PBEsol+DMFT at 600 K with a fixed double counting run on B2 FeRh (Pm-3m), double counting: fixed, bands: pbesol, kelvin: 600 finished: magnetic ions' share of the states at the poorer edge of the gap by DMFT, taken as 0 if there is no gap or a wide band sets it = 0.00 %, mean lasting moment of the Fe atoms by DMFT = 2.81 μB
r2SCAN run on TmAuAl (Pnma) finished: mean Bader basin volume (Tm) = 15.8 Å³, mean Bader basin volume (Au) = 33.6 Å³, mean Bader basin volume (Al) = 10.5 Å³
r²SCAN+U run on Zn2GeO4 (I-42d), no spin finished: density = 5.27 g/cm³ [experiment: Zn2GeO4 (R-3): density = 4.823 g/cm³]
HSE06 run on Sn2Ge5Si5 (P-4m2), substitutional Ga on the Sn site, substitution level 1/4 finished: calculated widest gap near the Fermi level = 0.527 eV, calculated gap between filled and empty levels = 0.000 eV
r2SCAN run on Ca3Rh7B2 (R-3m) finished: electrons per atom (filled shells, Rh 4d) = 8.4, band centre from the Fermi level (filled shells, Rh 4d) = -2.41 eV, electrons per atom (filled shells, B 2p) = 2.3, band centre from the Fermi level (filled shells, B 2p) = -4.35 eV
r²SCAN + SOC run on CuZn3InS5 (P1) (remark: The undoped crystal's own electrons and holes change the coefficient by 10 μV/K or more up to 10¹⁸ per cm³ at 900 K, and the second set's often at heavier doping and lower temperature too. Those values hang on the gap, and on giving electrons and holes the same relaxation time. r2SCAN usually makes a gap too narrow. HSE06 gives these bands a gap of 2.18 eV) finished: undoped conductivity over relaxation time (900 K) = 0.0027 ×10¹⁸ per Ω m s
r²SCAN+rVV10 run on C4H16Cl4N2O2Pd (P21/c) finished: nearest neighbours (H–O) = 0.97 Å, nearest neighbours (N–H) = 1.03 Å, nearest neighbours (H–C) = 1.09 Å, nearest neighbours (H–Cl) = 2.24 Å, nearest neighbours (Pd–Cl) = 2.30 Å
r²SCAN+rVV10 run on KNdTe2 (R-3m) finished: volume = 36.9 Å³ per atom [experiment: volume = 36.97 Å³/atom (diffraction)]